KPt₂S₃ [R3̄m, rhombohedral]; r²SCAN+rVV10; volume 23 Å³ per atom [measured: volume 22.63 Å³/atom (diffraction)]
Ba₂PtGe₃ [Imm2, orthorhombic]; DFT (r2SCAN); volume 27 Å³ per atom
KNb₄O₆ [P4/mmm, tetragonal]; DFT (r2SCAN); volume 13 Å³ per atom [measured: volume 12.86 Å³/atom (diffraction)]
SiNCl [Pmmn, orthorhombic]; r²SCAN+D4; volume 14 Å³ per atom
RbOs₂O₈Br [P6₃/mmc, hexagonal]; r²SCAN+rVV10; volume 22 Å³ per atom
ordered Mg₀.₅Zn₀.₅O [P4̄m2, tetragonal], -2% isotropic strain within the (100) plane; DFT (PBEsol); volume 12 Å³ per atom
Cs₂NaHoI₆ [I4/m, tetragonal]; r²SCAN+rVV10; volume 44 Å³ per atom
CsRhAs [P4/nmm, tetragonal]; r²SCAN+rVV10; volume 33 Å³ per atom
Na2CaCuF7 [Imma]; DFT (r2SCAN); volume 13 Å³ per atom
L12 PdCu₃, +1.6% isotropic strain within the (001) plane; DFT (r2SCAN); volume 12 Å³ per atom [measured: unstrained PdCu3 (Pm-3m): volume 12.56 Å³/atom (diffraction)]
rhombohedral LaOF [R-3m]; DFT (r2SCAN); volume 16 Å³ per atom [measured: volume 15.96 Å³/atom (diffraction)]
La₂MnGaO₆ [C2/m, monoclinic]; DFT (r2SCAN); volume 12 Å³ per atom